DFT results

When PtFeRbF₆ [F4̄3m, cubic] is calculated with r2SCAN+U, the formation energy per atom is -2.17 eV atom⁻¹.

We ran r²SCAN on AlLiRb₄O₄ [I222, orthorhombic] and found that its formation energy per atom is -1.92 eV atom⁻¹.

We ran r2SCAN+rVV10 on Cs2KYI6 [Fm-3m] and found that its formation energy per atom is -1.70 eV atom⁻¹.

We ran r²SCAN on Cs3SbTe4 [I-43m] and found that its formation energy per atom is -0.85 eV atom⁻¹.

When CoAgTl₂F₆ [Fm3̄m, cubic] is calculated with r2SCAN+rVV10, the formation energy per atom is -1.96 eV atom⁻¹.

When WTaSi₄ [P4/mmm, tetragonal] is calculated with rev-vdW-DF2, the formation energy per atom is -0.35 eV atom⁻¹.

When Rb2SnCl6 (Fm-3m) is measured, the formation enthalpy is -1529 kJ/mol (powder, 298 K, solution calorimetry). We ran r2SCAN+rVV10 on Rb2SnCl6 [Fm-3m] and found that its formation energy per atom is -1.83 eV atom⁻¹.

We ran GGA-PBE on AlNiRuTa [P4mm, tetragonal] (remark: doubtful: it includes the strain energy of another functional's geometry) and found that its formation energy per atom is -0.45 eV atom⁻¹.

We ran HSE on Be₂CuBS₄ [Pmn2₁, orthorhombic] and found that its formation energy per atom is -0.83 eV atom⁻¹.

When PtNb₇ [F4₁32, cubic] is calculated with r²SCAN, the formation energy per atom is -0.25 eV atom⁻¹.

We ran r²SCAN on CuRhRuNb [P4mm, tetragonal] and found that its formation energy per atom is -0.26 eV atom⁻¹.

We ran GGA-PBE on Mg₂SrSi₂ [P3̄m1, trigonal] and found that its formation energy per atom is -0.07 eV atom⁻¹.

When BiTeF [P3m1, trigonal] is calculated with vdW-DF3-opt2, the formation energy per atom is -1.17 eV atom⁻¹.

We ran GGA-PBE on Mn₂Cr₂NiGe₄ [Cmce, orthorhombic] and found that its formation energy per atom is 0.12 eV atom⁻¹.

When LaSiH [Cmcm, orthorhombic] is calculated with r²SCAN, the formation energy per atom is -0.82 eV atom⁻¹.

When GaFe₃C [R3̄m, rhombohedral] is calculated with r²SCAN, the formation energy per atom is 0.03 eV atom⁻¹.